DFT results

crystal & space group & case & theory & remark & result & experiment \\
\hline
ullmannite-type IrSbSe & P2₁3 & iridium-site vacancy & r²SCAN with HSE06 band edges & further charges may be stable & number of unpaired electrons in the +1 charge state 0.00; number of unpaired electrons in the 0 charge state 1; number of unpaired electrons in the -2 charge state 1; number of unpaired electrons in the -3 charge state 0.00 & - \\
K₃RuO₃ & Cmcm & - & HSE06 & - & magnitude of the largest Ru magnetic moment within atomic spheres 0.51 μ_B; magnitude of the largest O magnetic moment within atomic spheres 0.12 μ_B & - \\
C₂H₁₀Cl₂N₂Pt & P4/mnc & - & r²SCAN+rVV10 & - & cell volume per atom 9.8 Å^3/atom & volume 10.24 Å³/atom (293 K, diffraction) \\
K2NaV3F12 & R-3 & - & r²SCAN+U & - & energy above the hull (EAH) 32 meV per atom; theoretical density 2.91 g/cm^3 & - \\